Simulation summary

crystal & symmetry & case & experimental value & theory & remark & result \\
\hline
tetragonal strontium titanium trioxide & - & H diffusing interstitially, charge state +1 & - & DFT-HSE06 & - & migration barrier (in all three dimensions) 0.35 eV \\
tetragonal Fr$_2$MgH$_4$ & I4/mmm & - & - & DFT-PBEsol & - & calculated smallest direct gap 2.800 eV \\
orthorhombic Mn$_3$NiP$_2$ & Pmc2$_1$ & - & - & DFT-r2SCAN & - & plasma frequency 1.48 eV; rms Fermi velocity 2.63 ×10⁵ m/s; resistivity times mean free path 61.9 ×10⁻¹⁶ Ω m²; lowest plasma frequency 0.78 eV; highest plasma frequency 1.84 eV; resistivity times mean free path along best axis 42.2 ×10⁻¹⁶ Ω m² \\
UMn2Ge2 & I4/mmm & - & net moment = 1.2 μB/atom (roughly, at a low temperature, by pulsed-field magnetisation, on a single crystal) & PBEsol+SOC & doubtful: the run may have ended in a false, metastable or unconverged electronic or spin state & net magnetic moment 1.03 μB per atom \\
hexagonal ScNiGa & P$\bar{6}$2m & -3% uniaxial strain along [1-100] & - & PET-OMat-S (machine-learned potential) & - & volume 15.5 Å³ per atom \\
tetragonal SrPdGe$_3$ & I4mm & - & - & DFT-r2SCAN & - & resistivity rise at 300 K 0.35 % per K; resistivity at 77 K 3.8 μΩ cm; resistivity of 8nm wire along best of three axes at 300 K 33 μΩ cm; current weighted mean free path at 300 K 7.7 nm; Drude lifetime at 300 K 8.4 fs; electronic thermal conductivity by Wiedemann Franz at 300 K 35 W/(m K) \\
trigonal TaSi$_4$C$_5$ & P3m1 & - & - & PET-OMat-S (machine-learned potential) & - & lowest optical phonon at the zone centre (negative if imaginary) 80.56 cm⁻¹ \\
β-bismuth sesquioxide & - & - & volume = 16.88 Å³/atom (diffraction) & HSEsol & - & volume 16.6 Å³ per atom \\
B2NP & Pmn21 & at 9 GPa & - & PBE0 & - & calculated smallest direct gap 2.336 eV \\
Ta2O5 & Pmmn & electrons & - & HSE06 + SOC & - & Seebeck coefficient at 300 K (doping 1e+18 per cm³) -514 μV/K; Seebeck coefficient at 300 K (doping 1e+19 per cm³) -318 μV/K; Seebeck coefficient at 300 K (doping 1e+20 per cm³) -142 μV/K; Seebeck coefficient at 300 K (doping 1e+21 per cm³) -43 μV/K \\
tetragonal Ba$_2$Zn$_7$In & P$\bar{4}$m2 & - & - & DFT-r2SCAN & - & states at the Fermi level per eV per atom of its element (Ba 5d) 1.33; states at the Fermi level per eV per atom of its element (Zn 3d) 0.008; states at the Fermi level per eV per atom of its element (In 5s) 0.056; states at the Fermi level per eV per atom of its element (In 5p) 0.79 \\
π-yttrium orthoborate & - & free carriers (electrons) & - & HSE06 + SOC & - & Seebeck coefficient at 900 K (doping 1e+18 per cm³) -781 μV/K; Seebeck coefficient at 900 K (doping 1e+19 per cm³) -583 μV/K; Seebeck coefficient at 900 K (doping 1e+20 per cm³) -385 μV/K; Seebeck coefficient at 900 K (doping 1e+21 per cm³) -194 μV/K \\
orthorhombic Zr$_3$GaC & Cmcm & - & - & DFT-r2SCAN & - & root mean square Fermi speed 0.40 ×10⁶ m/s; coupling weighted logarithmic mean phonon energy 19 meV; coupling weighted root mean square phonon energy 26 meV; lambda times mean square phonon energy 290 meV²; phonon energy below which half of lambda lies 19 meV; highest phonon energy 69 meV \\
La2MgTiO6 & P21/c & - & - & DFT-r2SCAN & - & electron Frohlich coupling 4.01; electron polaron binding 300 meV; hole Frohlich coupling 3.74; hole polaron binding 280 meV; mean longitudinal polar phonon 71 meV \\
triclinic Zn$_3$In$_2$O$_6$ & P1 & - & - & DFT-r2SCAN & - & electron density of states mass 0.20 m_e; effective density of conduction states at 300 K 2.2e+18 per cm³; distance to the next conduction band 1.35 eV; hole mass 2.2 m_e; hole density of states mass 3.9 m_e; effective density of valence states at 300 K 1.9e+20 per cm³ \\
rhombohedral manganese(II) carbodiimide (MnCN$_2$) & R$\bar{3}$m & - & - & DFT-HSE06 & - & formation energy -0.29 eV per atom \\
Hf3Mn2Cu & P4/mmm & - & - & DFT-r2SCAN & - & magnetisation 0.50 T; spin polarisation at Fermi level -36 % \\
monoclinic Mn$_2$VSe$_4$ & C2/m & - & - & DFT-HSE06 & - & calculated gap of one spin 1.63 eV \\
tetragonal MgIn$_5$Ga & P4/mmm & - & - & DFT-r2SCAN & - & colour CIELAB (L*) 95; colour CIELAB (a*) -1; colour CIELAB (b*) 1; colour CIELAB (C*) 1 \\
hexagonal Pd$_3$Al$_2$ & P6$_3$/mmc & - & - & DFT-r2SCAN & - & width of hyperbolic range 0.00 eV; mean interband ε2 from 800 to 2500 nm 48 \\
monoclinic Sc$_2$CoSnGe & C2/m & - & - & DFT-r2SCAN & - & density 6.108 g/cm³; mean distance to the nearest neighbour 2.551 Å; lattice constant a 10.01 Å; lattice constant b 4.092 Å; lattice constant c 9.936 Å; β of the conventional cell 114.7 ° \\
NbP(001) grown on Fe(110) & - & - & - & r2SCAN+rVV10 & - & work of separation 4.38 J/m² \\
monoclinic C$_7$H$_7$MgNO$_6$ & C2/c & free carriers (electrons) & - & HSE06 + SOC & - & Seebeck coefficient at 900 K (doping 1e+18 per cm³) -788 μV/K; Seebeck coefficient at 900 K (doping 1e+19 per cm³) -589 μV/K; Seebeck coefficient at 900 K (doping 1e+20 per cm³) -391 μV/K; Seebeck coefficient at 900 K (doping 1e+21 per cm³) -193 μV/K \\
tetragonal ZrRu$_2$Si$_2$ & I4/mmm & - & - & DFT-PBEsol & - & formation energy -0.81 eV per atom \\
orthorhombic Ca$_2$Ag$_2$In & Immm & - & - & DFT-r2SCAN & - & field gradient Vzz (Ca) 0.75 ×10²¹ V/m²; field gradient's asymmetry (Ca) 0.24; quadrupole coupling size (Ca) 0.738 MHz; highest NQR line (Ca) 0.157 MHz; field gradient Vzz (Ag) 12.3 ×10²¹ V/m²; field gradient's asymmetry (Ag) 0.15 \\
monoclinic bismuth nickel oxide (BiNiO$_3$) & P2$_1$/m & - & - & r2SCAN+U & - & net magnetic moment 0.00 μB per atom \\
orthorhombic Pd$_3$Au$_2$Sn & Cmmm & tin-119 Mössbauer spectra & - & DFT-r2SCAN & - & isomer shift against CaSnO3 or SnO2 (Sn) 1.52 mm/s; quadrupole splitting (Sn) -0.16 mm/s; field gradient Vzz (Sn) 1.96 ×10²¹ V/m²; field gradient's asymmetry (Sn) 0.31 \\
tetragonal Y$_2$Ni$_3$CuSi$_4$ & P$\bar{4}$m2 & - & - & DFT-r2SCAN & - & elastic constant (C11) 260 GPa; elastic constant (C12) 58.2 GPa; elastic constant (C13) 109 GPa; elastic constant (C33) 230 GPa; elastic constant (C44) 93.1 GPa; elastic constant (C66) 59.3 GPa \\
hexagonal BaPd$_3$Cu$_2$ & P6/mmm & - & - & DFT-r2SCAN & - & unscreened plasma energy of free electrons 3.36 eV; least unscreened plasma energy over polarisations 3.03 eV; lowest plasmon 7.62 eV; sunlight absorbed by an opaque piece 46 %; daylight through a 10 nm film 21 %; width of hyperbolic range 0.00 eV \\
tetragonal potassium tetrahydridoborate (KBH$_4$) & P4$_2$/nmc & - & volume = 12.01 Å³/atom (diffraction) & SG4 & - & volume 12.0 Å³ per atom \\
tetragonal Hf$_5$Ni$_3$ & P4/mmm & - & - & PET-OMat-S (machine-learned potential) & without LO-TO splitting & highest zone-center phonon frequency 152 cm⁻¹ \\
monoclinic BaAg$_2$PdF$_6$ & C2/m & Ag-site Sr, in the growth that favours it most & - & r2SCAN with HSE06 band edges & further charges may be stable & formation energy with Fermi level in mid gap 1.60 eV \\